Computed values

Sr₂NH [Fd3̄m, cubic] was studied in HSE06, where its theoretical minimum direct energy gap equals 2.544 eV and its directionally averaged hole effective mass (harmonic mean) equals 4.225 m_e.
Within PBEsol+DMFT, Hf5MnCo4 [P4/mmm] is found to have a largest persistent d-electron local moment in the paramagnet of 0.534 Bohr magnetons, a largest equal-time local magnetic moment of any d shell of 1.813 Bohr magnetons and a quasiparticle mass renormalization of 1.712.
Within r²SCAN+rVV10, C₅H₄OS₃ [P2₁/c, monoclinic] is found to have a heat of formation of -0.08 eV per atom.
Within r²SCAN, LiAc(SO₄)₂ [P3̄m1, trigonal] is found to have a number of electrons in occupied 2p states per O atom of 4.8 and a barycentre of the filled part of the O 2p band referenced to the valence band edge Ev of -2.91 eV.
Within r²SCAN+U, AuCrF₆ [R3̄, rhombohedral] is found to have an electron effective mass of 14.00 m_e.
Within r²SCAN+rVV10, La6InSb2Te3 [C2/m] is found to have a D(EF) of 0.38 per eV per atom.
Ca₃Rh₂Ga₄ [C2/m, monoclinic] was studied in r²SCAN, where its K0 equals 63 GPa.
Within r²SCAN+rVV10 with HSE06 band edges, the Te vacancy in AgGaTe₂ [I4̄2d, tetragonal] is found to have an E_ZPL (hole capture, initial charge -1) of 0.64 eV and a mean energy of the phonons coupled to hole capture by a centre of charge -1 of 16 meV.
Ge on Zr's site next to Sr on Zr's site in monoclinic ZrO2 [P21/c] was studied in HSE06 (remark: the host may rearrange around Ge_Zr–Sr_Zr(0)), where its M_tot (q = 0) equals 0 Bohr magnetons.
Within r²SCAN shifted to the HSE06 gap, GdB₃O₆ [C2/c, monoclinic] is found to have a direct optical absorption onset E_onset at 1 μm⁻¹ of 7.58 eV, a theoretical E_onset − Eg of 0.31 eV, a direct optical absorption onset E_onset at 10 μm⁻¹ of 9.63 eV, a linear absorption coefficient (direct transitions, 589 nm) of 0.00 per μm and a photovoltaic efficiency limit of a 0.5 μm film from direct optical transitions of 0.0 %.
Cs₃Co₂F₉ [C2/c, monoclinic] was studied in r²SCAN+U shifted to the HSE06 gap, where its direct optical absorption onset E_onset at 1 μm⁻¹ equals 4.18 eV, its theoretical E_onset − Eg equals 0.22 eV, its direct optical absorption onset E_onset at 10 μm⁻¹ equals 5.03 eV, its linear absorption coefficient (direct transitions, 589 nm) equals 0.00 per μm and its photovoltaic efficiency limit of a 0.5 μm film from direct optical transitions equals 0.0 %.
AgPtRhO₄ [Imma, orthorhombic] was studied in r²SCAN, where its hole effective mass along the b axis equals 2.3 m_e, its hole eff. mass (c direction) equals 4.0 m_e and its hole mass along the a-axis equals 7.5 m_e.
C₁₀H₂₄AlNO [P1̄, triclinic] was studied in r²SCAN+rVV10, where its energy above the convex hull equals 199 meV/atom, its cohesion energy equals 4.11 eV per atom and its mass per unit volume equals 1.14 g/cm^3.
Rb₂MgPu₂S₆ [C2/m, monoclinic] was studied in r²SCAN+rVV10 shifted to the HSE06 gap, where its refractive index n for 589 nm light polarised almost normal to the a–b plane equals 2.15, its index of refraction along b at a wavelength of 589 nm equals 2.63 and its refractive index at 589 nm in a direction 4° from the a axis equals 3.44.
Within r²SCAN+D4, Hg₃ZnSeTe₃ [Pmm2, orthorhombic] (+1.6% equibiaxial strain in (001)) is found to have a volume per atom of 32.0 Å³ per atom.
Within rev-vdW-DF2, C₃BrN [P2₁/m, monoclinic] is found to have a directionally averaged hole effective mass (harmonic mean) of 1.418 m_e.
Within HSE06+D3(BJ), C10H10Fe [P21/c] (at 4 GPa) (remark: without LO-TO splitting) is found to have a highest phonon wavenumber at q = 0 (without LO–TO splitting) of 3330 cm^-1. Experiment gives C10H10Fe (P21/c) at ambient pressure a highest zone-centre phonon of 3101 cm⁻¹ (single crystal, 295 K, ATR-FTIR).
A complex of a substitutional Mo impurity at the In site and a substitutional Zr impurity at the In site in bixbyite In₂O₃ [Ia3̄, cubic] was studied in r²SCAN, where its lowest calculated energy vs. the NN pair (charge +4, separation 5.08 Å) equals -0.11 eV and its lowest calculated energy vs. the NN pair (charge +4, separation 5.13 Å) equals -0.13 eV.
Fᵢ diffusion in AlAs (charge state -1) was studied in r²SCAN, where its migration barrier in all three dimensions equals 1.40 eV.
Within SevenNet-l3i5 (machine-learned potential), Cu2ScInO4 [R-3m] is found to have a K0 of 125 GPa.
MgVO₂ [P4/mmm, tetragonal] (temperature: 300) was studied in HSE06 (remark: without scattering by spins), where its HSE06 BTE lattice thermal conductivity κL in the best-conducting direction at 300 K equals 42.10 W m⁻¹ K⁻¹, its Tr(κL)/3 of the isotope-pure crystal at 300 K from the phonon Boltzmann equation with HSE06 equals 41.18 W m⁻¹ K⁻¹, its lattice thermal conductivity along the a axis at 300 K from the Boltzmann transport equation with HSE06 equals 42.10 W m⁻¹ K⁻¹, its BTE-calculated LTC along the b axis at 300 K using HSE06 equals 42.10 W m⁻¹ K⁻¹ and its c-axis lattice thermal conductivity at 300 K from the Boltzmann transport equation with HSE06 equals 35.14 W m⁻¹ K⁻¹.
SrCaMgAsP [Cmc21] was studied in r²SCAN+SOC, where its relaxation-time-normalized electrical conductivity of the undoped crystal parallel to the a axis at 900 K equals 0.0012 ×10¹⁸ per Ω m s, its relaxation-time-normalized electrical conductivity of the undoped crystal parallel to the b axis at 900 K equals 0.00025 ×10¹⁸ per Ω m s and its c-axis electrical conductivity per relaxation time σ/τ of the undoped material at 900 K equals 0.00059 ×10¹⁸ per Ω m s.
alpha-NaFeO2-type SrHfN₂ was studied in DD-r²SCANH with spin-orbit coupling, where its theoretical band gap Eg equals 1.23 eV.
Within r²SCAN+rVV10, Ag2GaAlSe4 [I-4] is found to have a shear modulus G of 15.0 GPa, an elastic modulus (E) of 41.6 GPa, a Poisson's ratio ν of 0.38, a mass per unit volume of 5.35 g/cm^3, a bulk modulus of 59.8 GPa and an AU of 0.60.